Calculated properties

When Sn4As3 in R-3m is calculated with PBEsol with spin–orbit coupling, the ρ(300 K) is 18.0 micro-ohm cm. When it is measured, the resistivity is 34 μΩ cm (single crystal, in the basal plane, 300 K, four-probe).
When RuSe2 in P42/mnm is calculated with DFT (LDA) (remark: doubtful: the average over energy may be far from the value at the Fermi level itself, and can even change the other way), the electronic density of states near the Fermi level (within about 0.2 eV) is 0.464 states/eV per atom.
We ran r2SCAN+rVV10 on BaMnS2 in Cmcm and found that its B_0 is 52 GPa.
When NaUI6 in C2 is calculated with r2SCAN+U, the elastic constant C46 is 0.8 GPa.
When Cs4Pb3F10 in I4/mmm is calculated with DFT-HSE06, the theoretical band-gap energy is 4.09 eV.
When a P-3m1 TiSe2(0001) contact on Fm-3m AgCl(110), fit 2 is calculated with r2SCAN+rVV10 with HSE06 band edges (remark: this method failed a lab check: a barrier's change between two metals on one substrate), the E_c − E_F at the interface is 1.59 eV and the E_F − E_v at the interface is 0.773 eV.
When WAl3 in C2/m is calculated with DFT-r2SCAN, the CIELAB lightness L* is 76, the color coordinate a* is -1, the color parameter b* is -1 and the C*_ab is 2.
When filled skutterudite CeRu4P12 (T = 300 K) is calculated with DFT-r2SCAN, the 50% quantile of the κ_L-weighted phonon frequency distribution for a 100 nm grain size is 130 1/cm and the 90% quantile of the κ_L-weighted phonon frequency distribution for a 100 nm grain size is 270 1/cm.
We ran r2SCAN+rVV10 shifted to the HSE06 gap on Tl3SeBr in C2/m and found that its theoretical absorption onset energy minus bandgap is 0.59 eV, its E_onset (direct absorption, α = 10/μm) is 1.89 eV, its coefficient of direct absorption for 589 nm light is 13 per μm and its ideal solar conversion efficiency of a 0.5 micron thick PV cell without phonon-assisted absorption is 14.8 %.
We ran DFT-r2SCAN on RaZnCm2S5 in I4/mcm and found that its shortest Zn–S distance is 2.30 Å, its d_NN(Cm–S) is 2.78 Å and its shortest Ra–S distance is 3.41 Å.
We ran DFT-r2SCAN on ScCuSn in P63mc and found that its crystallographic density D_x is 6.59 g/cc, its energy relative to competing phases is 18 meV per atom, its cohesive energy is 4.32 eV atom⁻¹ and its density of states at the Fermi level is 0.15 per eV per atom.
We ran r2SCAN+U on MgScMoO4 in Imma (T = 600 K) and found that its lattice thermal conductivity along the a axis is 14 W m⁻¹ K⁻¹, its κ_ph ∥ b is 13 W m⁻¹ K⁻¹ and its κ_L along c is 14 W m⁻¹ K⁻¹.
When MgInZr8Cu2 in I4/mmm is calculated with DFT-r2SCAN, the electronic density of states near the Fermi level (within about 0.4 eV) is 0.789 states/eV per atom, the frequency of the highest optical mode at Γ in the computed cell is 254.8 1/cm and the E_mix (ref. MgZr4Cu and InZr4Cu, both P4/mmm) is -18.80 meV per atom.
When Be6Cd2Zn4Te11Br in Cm (intermediate pair) is calculated with DFT-HSE06 (remark: doubtful: it includes the strain energy of another functional's geometry), the E_int of the pair (< 0 for attraction) is -1.315 eV.
When amorphous Si85Ti10Sc5 oxide is calculated with DFT-HSE06 (remark: a learned potential made the glass), the theoretical bandgap with tail states is 5.008 eV.
When ordered Zr0.5Ti0.5Br2 in Cm is calculated with r2SCAN+U+rVV10, the E_exfol is 14.8 meV/Å^2, the E_exf is 55 meV per atom, the depth of the monolayer valence band maximum below the vacuum level is 4.38 eV and the electron affinity E_EA of the free-standing monolayer is 3.53 eV.
When Mg2Au8Ga in Immm is calculated with DFT-r2SCAN, the mean imaginary part of the interband dielectric function from 800 to 2500 nm is 44.
We ran DFT-PBEsol on PbGe2 in P-3m1 and found that its ΔE_f is 0.22 eV atom⁻¹.
When Y2HfO5 in Pnma is calculated with DFT-r2SCAN, the effective hole mass parallel to b is 2.7 m_0, the hole eff. mass (c direction) is 2.7 m_0 and the m_h* along a is 16 m_0.
We ran DFT-PBEsol on ordered Sr0.5Ca0.5O in P4/mmm and found that its volume is 15.3 Å3/atom.
When Sc4MgHfOs4 in P4/m is calculated with r2SCAN, with independent particles, the optical constant k of the film at 365 nm is 2.78 and the index of refraction of the film at 365 nm is 3.39.
When Hg3CdTe4 in P-43m is calculated with r2SCAN+rVV10, the per-atom electron population of the occupied Te(5p) states is 4.9 and the occupied Te 5p band center relative to the Fermi level is -2.35 eV.
We ran an optimally tuned hybrid with spin-orbit coupling on BaLa2PdO5 in P4/mbm and found that its theoretical band-gap energy is 4.60 eV.
When HoCo2In in Pmma is calculated with DFT-r2SCAN, the max. spin moment in a sphere (excl. 4f moments) is 1.89 Bohr magnetons and the energy difference E_non-AM − E_AM between the most stable non-altermagnetic and altermagnetic orders is -232 meV per magnetic atom.
We ran r2SCAN+U on Ca2CrWO6 in P-1 and found that its largest sphere-integrated spin magnetic moment is 2.34 Bohr magnetons.
We ran DFT-r2SCAN on MgTi5Ga3 (11-22) in P63/mcm and found that its surface formation energy is 1.72 J/m2.
We ran DFT-r2SCAN on Na2BSO4F3 in P-1 and found that its per-atom electron population of the occupied F(2p) states is 5.6 and its occupied F 2p band center relative to the valence band maximum is -3.91 eV.
When BSeF in P3m1 is calculated with r2SCAN+rVV10, the mean Bader charge on boron atoms is 1.42 e, the mean Bader charge on selenium atoms is -0.55 e and the mean Bader charge on fluorine atoms is -0.87 e.
When the (101) surface of Ba2Si5N8 in Pmn21 is calculated with DFT-r2SCAN (remark: may be polar), the surface formation energy is 1.97 J/m2.
When TiCl3 in P31 is calculated with r2SCAN+U+rVV10, the splitting between the top valence band and the next same-spin band is 0.00 eV and the energy distance to the opposite-spin VBM is 0.00 eV.
When La2SiO4(CN2) in P-1 is calculated with DFT-r2SCAN (remark: without LO-TO splitting), the highest optical phonon frequency at Γ is 2047 1/cm.
When HoFeO3 in Pnma (at 600 K) is calculated with r2SCAN+U, the 50% quantile of the κ_L-weighted phonon frequency distribution for a 100 nm grain size is 68 1/cm and the 90% quantile of the κ_L-weighted phonon frequency distribution for a 100 nm grain size is 339 1/cm.